Simulation summary

Task: estimate the r2SCAN meta-GGA result for blue gold (AuIn2) (-2% equibiaxial strain in (001)).
Answer: phonon-limited resistivity at 300 K 7.1 μΩ cm
Experiment gives unstrained AuIn2 (Fm-3m) a resistivity of 6.3 μΩ cm (273 K).

Task: estimate the r2SCAN meta-GGA result for NbP (space group P-6m2) (remark: doubtful).
Answer: phonon-limited resistivity at 300 K 24.0 μΩ cm
In the lab, NbP (non-centrosymmetric tetragonal, I41md) shows a resistivity of 33 μΩ cm (single crystal, 300 K, electrical transport).

Q: What does DFT (PBEsol) give for Ti (space group P6/mmm) (-1.5% equibiaxial strain in (0001))?
A: The phonon-limited resistivity at 300 K is 41.2 μΩ cm.
When unstrained Ti (P63/mmc) is measured, the resistivity is 42 μΩ cm (bulk).

Task: estimate the r2SCAN meta-GGA result for C54-TiSi2.
Answer: phonon-limited resistivity at 300 K 11.2 μΩ cm
When TiSi2 (Fddd) is measured, the resistivity is 16.9 μΩ cm (bulk material, depends strongly on preparation).

Task: estimate the DFT (PBEsol) result for LuB2 (space group P6/mmm) (on the lattice of MgB2).
Answer: phonon-limited resistivity at 300 K 6.8 μΩ cm

Task: estimate the DFT (PBEsol) result for D022 TiAl3.
Answer: phonon-limited resistivity at 300 K 10.0 μΩ cm
Experimentally, TiAl3 (I4/mmm) has a resistivity of 20 μΩ cm (film, approximate value).

Q: What does DFT (PBEsol) give for bcc W (-3% equibiaxial strain in (001))?
A: The phonon-limited resistivity at 300 K is 4.9 μΩ cm.
In the lab, unstrained W (body-centered cubic, Im-3m) shows a resistivity of 5.5 μΩ cm.

Task: estimate the DFT (PBEsol) result for Hf2CO (space group P-3m1) (in the Hf2CN lattice).
Answer: phonon-limited resistivity at 300 K 39.6 μΩ cm

Task: estimate the r2SCAN meta-GGA result for ThRu2Si2 (space group I4/mmm).
Answer: phonon-limited resistivity at 300 K 17.8 μΩ cm

Task: estimate the r2SCAN meta-GGA result for Ti2CSb (space group P63/mmc).
Answer: phonon-limited resistivity at 300 K 27.1 μΩ cm

Q: What does r2SCAN meta-GGA give for SrGa4 (space group I4/mmm)?
A: The phonon-limited resistivity at 300 K is 19.1 μΩ cm.

Task: estimate the DFT (PBEsol) result for TiRh3 (space group Pm-3m).
Answer: phonon-limited resistivity at 300 K 11.7 μΩ cm